- cubic Rb₂S: GW (G0W0 from PBEsol) computed lowest direct bandgap 4.029 eV
- DyRhSn (space group P-62m): r2SCAN mass density 10.21 g/cm3, ΔE vs. competing phases -85 meV/atom, N(E_F) 0.61 per eV per atom
- L12 ScGa3 (space group Pm-3m): PBEsol (remark: doubtful) Fermi velocity averaged over the Fermi surface 6.190 10⁵ m/s
- hexagonal close-packed Zn, biaxial ε_∥ = +1.2%, (0001) plane: PBEsol+D3(BJ) product of resistivity and electron mean free path along the c direction 6.218 10⁻¹⁶ Ω m², E(ε) − E(0) 1.684 meV/atom, average in-plane stress (tensile positive) 2.002 GPa
- chalcopyrite-type ZnSiP₂, temperature: 300: self-consistent phonons (a learned potential corrected by r²SCAN, on DFT's structure as the potential relaxed it when warm) minimum static SCPH frequency in the supercell at 300 K with a machine-learned potential corrected to r2SCAN 66 cm^-1, SCPH static frequency of the lowest cell-doubling phonon at 300 K with an r2SCAN-corrected MLIP 87 cm^-1, static frequency of the lowest Γ-point optical phonon at 300 K from SCPH with an r2SCAN-corrected potential 107 cm^-1, static ω of the lowest optical phonon at Γ (if polar, T = 300 K, SCPH, r²SCAN-corrected ML potential) 107 cm^-1, SCPH anharmonicity parameter σ at T = 300 K with an interatomic potential corrected to the r2SCAN level 0.18, equilibrium volume at 300 K (SCPH, r2SCAN-corrected MLIP) 19.05 Å³ per atom
- NaAlSi (space group F4̄3m): PBEsol+D3(BJ) E_form 0.07 eV atom⁻¹
- BeCO₃ (space group P1): r²SCAN+rVV10 mean atomic volume 8.8 Å³ per atom
- Cs₂Ag₃Br₇ (space group Pm): an independent-particle absorption spectrum (r²SCAN+rVV10, shifted to HSE06's gap) birefringence at a wavelength of 589 nm 0.821, real part of the complex refractive index at 589 nm 2.25, computed absorption onset relative to the band gap 0.12 eV
- CsGe₂SiP₃ (space group Pmc2₁): r2SCAN high-frequency dielectric constant ε_∞ 6.94
- YTl (space group Pm-3m), on the lattice of MgTl: PBEsol bulk modulus K 96 GPa
- Ni₃Be₄B₃ (space group P6₃mc): PBE mean atomic volume 8.2 Å³ per atom
- monazite-type LaAsO4 (space group P21/c): G0W0 from r²SCAN computed G₀W₀ quasiparticle band gap 7.37 eV
- tetragonal LaC2 (space group I4/mmm): r2SCAN (ρλ)_ab 14.53 10⁻¹⁶ Ω m², product of resistivity and electron mean free path along the c direction 9.361 10⁻¹⁶ Ω m²
- EuAlH5 (space group Immm): r2SCAN computed smallest direct band-gap energy E_g,dir 0.51 eV
- delafossite CuInO2 (space group R-3m): PET-OMAD-S (machine-learned potential) (remark: without LO-TO splitting) top zone-centre optical mode 651 cm^-1 [experimental value: highest zone-centre phonon = 678 cm⁻¹ (3-layer polytype, powder, Raman)]
- CdSb₈As (space group R3m): r²SCAN+rVV10 mass density 6.73 g/cm3, ΔE vs. competing phases 74 meV/atom, atomization energy per atom 2.63 eV atom⁻¹, N(E_F) 0.28 per eV per atom
- V4Ni7Sb4 (space group P-42m): r2SCAN computed bandgap energy 0.00 eV
- Ba2Gd2Sn3Te8 (space group P2): r²SCAN+rVV10 maximum local moment m_max 7.05 μB, μ_0M 0.00 T, ferromagnetic stabilization energy relative to the lowest competing magnetic order -5 meV per magnetic atom
- CoAuSe₂Br₄ (space group P2₁): r²SCAN+rVV10 E_form -0.24 eV atom⁻¹
- NbRh (space group P6₃/mmc): r²SCAN+SOC E_form -0.12 eV atom⁻¹
- Ti₂Ge₃O₁₀ (space group Cm): r2SCAN E_form -2.40 eV atom⁻¹
- Tl₂PbTeBr₂ (space group P3m1): r2SCAN mass density 6.82 g/cm3, atomization energy per atom 2.78 eV atom⁻¹
- CsCl-type RhIn (211) (space group Pm3̄m): r2SCAN E_vac − E_F 4.37 eV
- full-Heusler ScPt₂Sn: r2SCAN E_form -0.93 eV atom⁻¹